Computed values

Within r²SCAN, tetragonal MgAg4Ga (P4/mmm, No. 123) is found to have an EFG Vzz (Mg) of -0.03 ×10²¹ V/m², an EFG Vzz (Ga) of -1.97 ×10²¹ V/m², an asymmetry parameter of the electric field gradient at Ga of 0.00, a magnitude of the Ga quadrupole coupling constant of 8.16 MHz and a highest nuclear quadrupole resonance frequency of gallium of 4.08 MHz.
monoclinic SnTaO3 (C2, No. 5) was studied in r²SCAN, where its K0 equals 72 GPa.
Within r²SCAN, trigonal TiTaGaC (P-3m1, No. 164) (-3% biaxial strain in the (0001) plane) is found to have a V/N of 13.3 Å³ per atom.
tetragonal BaO2 (001)/cubic LaP (100) was studied in r²SCAN+rVV10, where its ideal work of separation equals 1.75 J m-2, its smallest cross-interface atomic separation equals 1.62 Å and its interface dipole Δ equals -0.349 eV.
Experimentally, Li2In2SiSe6 (Cc) has an optical gap of 2.54 eV (at an unstated temperature). Within HSE, monoclinic Li2In2SiSe6 (Cc, No. 9) (on the r2SCAN+rVV10 structure) is found to have a calculated Eg (direct) of 2.46 eV.
Within r²SCAN, rhombohedral Cs2Pa3ReO12 (R-3m, No. 166) is found to have a mean Bader effective charge QB of Cs of 0.92 e, a mean Bader effective charge QB of Pa of 3.01 e, a mean Bader effective charge QB of Re of 3.19 e and a mean Bader effective charge QB of O of -1.17 e.
Within r²SCAN, tetragonal ZrTi2AgN (P4/mmm, No. 123) is found to have an interband contribution to ε2 at 0.5 eV of 33, an interband contribution to ε2 at 0.75 eV of 28, an interband contribution to ε2 at 1 eV of 31, an interband contribution to ε2 at 1.25 eV of 30, an interband contribution to ε2 at 1.5 eV of 26 and an interband contribution to ε2 at 2 eV of 19.
Within r²SCAN, GaTaO4 (C2/m) is found to have a single-axis rms displacement u_rms (Ga, 298 K) of 0.065 Å, a single-axis rms displacement u_rms (Ta, 298 K) of 0.056 Å and a single-axis rms displacement u_rms (O, 298 K) of 0.082 Å.
orthorhombic YAuSe2 (Ama2, No. 40) was studied in r²SCAN, where its distance between the nearest gold and selenium atoms equals 2.50 Å and its distance between the nearest yttrium and selenium atoms equals 2.81 Å.
A vacant Ca site in monoclinic Ba3Ca2Si2N6 (C2/c, No. 15) was studied in DD-RSH-CAM (remark: further charges may be stable), where its charge-state transition level (1−/2−) referenced to the VBM equals 1.30 eV and its charge-state transition level (1−/2−) under the CBM equals 1.81 eV.
Electrons in the conduction band of orthorhombic Al2Mo3O12 (Pbcn, No. 60) was studied in r²SCAN + spin-orbit coupling (remark: The electrons are so heavy that they may hop rather than move in bands, which the calculation assumes), where its Seebeck coefficient S at T = 900 K and doping concentration 1e+18 cm⁻³ equals -847 μV K⁻¹, its Seebeck coefficient S at T = 900 K and doping concentration 1e+19 cm⁻³ equals -649 μV K⁻¹, its Seebeck coefficient S at T = 900 K and doping concentration 1e+20 cm⁻³ equals -450 μV K⁻¹ and its Seebeck coefficient S at T = 900 K and doping concentration 1e+21 cm⁻³ equals -252 μV K⁻¹.
Within HSE, MoRh2Zn (P4/mmm) is found to have a K0 of 235 GPa.
tetragonal GdBi2O4F (P4/mmm, No. 123) was studied in HSE, where its calculated Eg equals 2.24 eV.
trigonal ZnCoPuO6 (P-31c, No. 163) was studied in r²SCAN+U, where its magnitude of ms(Pu) with SOC equals 1.09 μB and its total spin magnetic moment with spin-orbit coupling equals 0.95 μB per formula unit.
tetragonal Y4AgAuMg2 (P4/mmm, No. 123) (1 + 1 superlattice) was studied in LAK, where its calculated Eg equals 0.00 eV.
CaLa2N2 (Immm) was studied in r²SCAN, where its PDOS(EF) of calcium 3d orbitals per eV per atom of Ca equals 0.26, its PDOS(EF) of lanthanum 5d orbitals per eV per atom of La equals 0.49, its PDOS(EF) of lanthanum 4f orbitals per eV per atom of La equals 0.054 and its PDOS(EF) of nitrogen 2p orbitals per eV per atom of N equals 0.061.
triclinic K2Pd(SO4)2 (P-1, No. 2) (at 300 K) was studied in r²SCAN, where its median heat-carrier speed equals 2.1 km s⁻¹.
Within HSE, rhombohedral ordered Ga0.5Al0.5N (R-3m, No. 166) (at 6 GPa) is found to have a calculated lowest direct band-gap energy E_dir of 4.498 eV.
H vacancy in C6H7NO2S (Pc) (site 2a at 0.93 0.14 0.53, in equilibrium with the phases into which the crystal would decompose) was studied in r²SCAN+rVV10 with HSE06 band edges, where its defect formation energy at the valence band maximum (q = +1) equals 2.15 eV, its defect formation energy at the valence band maximum (q = 0) equals 2.25 eV and its defect formation energy at the valence band maximum (q = -1) equals 5.84 eV.
monoclinic Fe2TiO5 (C2/m, No. 12) was studied in r²SCAN+U, where its highest magnetic moment on any atom equals 3.94 μB, its magnetization equals 0.00 T and its energetic preference for ferromagnetism over the lowest-lying alternative ordering equals -182 meV per magnetic atom.
triclinic Ca2SiGe3O10 (P-1, No. 2) was studied in GGA-PBEsol, where its direction-averaged hole mass mh (harmonic mean) equals 2.550 m_0, its arithmetic mean of the Voigt and Reuss shear moduli equals 70.10 GPa, its Hill Young's modulus EH equals 179.3 GPa, its maximum zone-centre phonon frequency ω_max of the modelled cell equals 868.8 1/cm, its mixing energy relative to CaGe2O5 and CaSi2O5 in the C2/c structure equals 21.80 meV atom⁻¹ and its polycrystalline Poisson's ratio ν (Hill average) equals 0.279.
Experimentally, Rh (Fm-3m) has a shear modulus of 150 GPa (fcc) and a Young's modulus of 386 GPa (fcc). Rh (Fm-3m) was studied in r²SCAN, where its modulus of rigidity equals 163 GPa and its Young's modulus equals 411 GPa.
A (10-13) slab of kagome FeGe was studied in r²SCAN, where its work function equals 4.67 eV.
Within r²SCAN, hexagonal Sc3NiPd2Al3 (P-62m, No. 189) is found to have a DOS(EF) of 0.69 per eV per atom.